We ran r2SCAN on YSn2Ge (P4/mmm) and found that its partial DOS of Y 4d states at EF per eV and Y atom is 0.45, its partial DOS of Sn 5s states at EF per eV and Sn atom is 0.096, its partial DOS of Sn 5p states at EF per eV and Sn atom is 0.34, its partial DOS of Ge 4s states at EF per eV and Ge atom is 0.071 and its partial DOS of Ge 4p states at EF per eV and Ge atom is 0.47. When the MgB9N(0001)/InPS4(100) interface is calculated with r2SCAN+rVV10, the work of separation (WoS) is 1.28 J/m², the shortest distance across the interface is 1.89 Å and the interface dipole Δ is -0.799 eV. We ran GW (G0W0 from HSE06) on Mg2NiO3 (P-3m1) and found that its calculated energy gap is 6.11 eV. We ran HSE06 on KAc(CN2)2 (I422) and found that its calculated energy gap is 4.51 eV. When La2Au4SnGe3 (P-4m2) is calculated with r2SCAN, the density of states at the Fermi level with spin-orbit coupling is 0.37 per eV per atom. When AuAs2Te (P2/m) is calculated with r2SCAN, the calculated fundamental gap including spin–orbit effects is 0.00 eV. We ran r2SCAN on AcThPt2 (R-3m) and found that its ΔHf is -1.29 eV atom⁻¹. We ran r2SCAN+rVV10 on BaCu3Te3 (P6_3/m) and found that its calculated energy gap is 0.00 eV. When CaBe2P2 (P-3m1) (T/K = 600) is calculated with r2SCAN, the upper cut-off frequency enclosing 50% of the integrated spectral thermal conductivity κ(ω) for 100 nm grains is 164 cm^-1 and the upper cut-off frequency enclosing 90% of the integrated spectral thermal conductivity κ(ω) for 100 nm grains is 276 cm^-1. When VO(SeO3) (P21/c) (at 600 K) is calculated with r2SCAN+U, the upper cut-off frequency enclosing 50% of the integrated spectral thermal conductivity κ(ω) for 100 nm grains is 83 cm^-1 and the upper cut-off frequency enclosing 90% of the integrated spectral thermal conductivity κ(ω) for 100 nm grains is 911 cm^-1. We ran GW (G0W0 from r2SCAN) on InTa3O9 (P2_1/m) and found that its calculated minimum direct energy gap is 4.77 eV, its quasiparticle weight at the valence band maximum is 0.75, its Z(CBM) is 0.81, its calculated fundamental gap including spin–orbit effects is 4.68 eV and its calculated smallest same-k valence-to-conduction gap with SOC is 4.75 eV. We ran r2SCAN+rVV10 on W3MoTe4Se4 (P-6m2) and found that its ΔHf is -0.35 eV atom⁻¹. When CsIO3 (R3m) ((0001) in-plane biaxial strain of -1.6%) is calculated with PET-OMat-S (machine-learned potential), the elastic strain energy is 1.681 meV/atom and the average in-plane stress (tensile positive) is -0.789 GPa. We ran r2SCAN+rVV10 on Cs3RbTh2Te6 (C2/m) and found that its electric field gradient Vzz at Rb is 4.14 ×10²¹ V/m², its (Vxx − Vyy)/Vzz at the Rb site is 0.74, its unsigned quadrupole coupling constant (QCC) of Rb is 13.4 MHz, its Rb NQR frequency ν_NQR (highest line) is 7.25 MHz, its electric field gradient Vzz at Th is -12.2 ×10²¹ V/m² and its (Vxx − Vyy)/Vzz at the Th site is 0.80. We ran r2SCAN on Li2YScSe4 (P2/m) and found that its energy above the ground-state hull is 10 meV/atom, its cohesive energy is 4.56 eV atom⁻¹ and its theoretical density is 4.39 g/cm³. We ran optB86b-vdW on a 2D sheet of RePtSe2Te2 and found that its DOS near EF (about ±0.2 eV) is 0.522 states/eV per atom. We ran r2SCAN on LaMg2GaSi (I4mm) and found that its intensity reflection coefficient at 450 nm is 52 %, its intensity reflection coefficient at 550 nm is 51 %, its intensity reflection coefficient at 633 nm is 52 % and its intensity reflection coefficient at 650 nm is 52 %. We ran r2SCAN on BaRhPdAs2 (I-4m2) and found that its plasma frequency is 4.24 eV, its Fermi velocity vF (rms) is 4.51 ×10⁵ m/s, its product of resistivity and mean free path is 12.9 ×10⁻¹⁶ Ω m², its minimum plasma energy ħω_p is 2.74 eV, its largest principal value of ωp is 4.82 eV and its ρλ product along the best axis is 9.99 ×10⁻¹⁶ Ω m². When a randomly mixed alloy of (YxLa1−x)2O3 (x = 0.625) (Ia-3) is calculated with r2SCAN, the mixing energy is 23.2 meV/atom, the enthalpic interaction parameter is 0.248 eV per shared site, the theoretical density is 5.41 g/cm³ and the volume in excess of the Vegard's law prediction is -0.1 %. We ran HSE06 on HfSnO4 (P-42_1m) and found that its calculated energy gap is 4.42 eV. When the monoclinic bismuth vanadate (010)/GeAsSe(001) interface is calculated with r2SCAN+rVV10, the work of separation (WoS) is 0.354 J/m², the shortest distance across the interface is 3.06 Å and the interface dipole Δ is 0.418 eV. When Pr3SbO7 (Cmcm) is calculated with r2SCAN, the ΔHf is -3.06 eV atom⁻¹. We ran r2SCAN on Sr2AgSn3 (Fmmm) and found that its ε1 at 633 nm is 6.8 and its imaginary permittivity ε″ at 633 nm is 24. We ran r2SCAN on NaCl-type ScP and found that its V/N is 18.8 A^3/atom. In experiments on it, the volume is 18.74 Å³/atom (diffraction).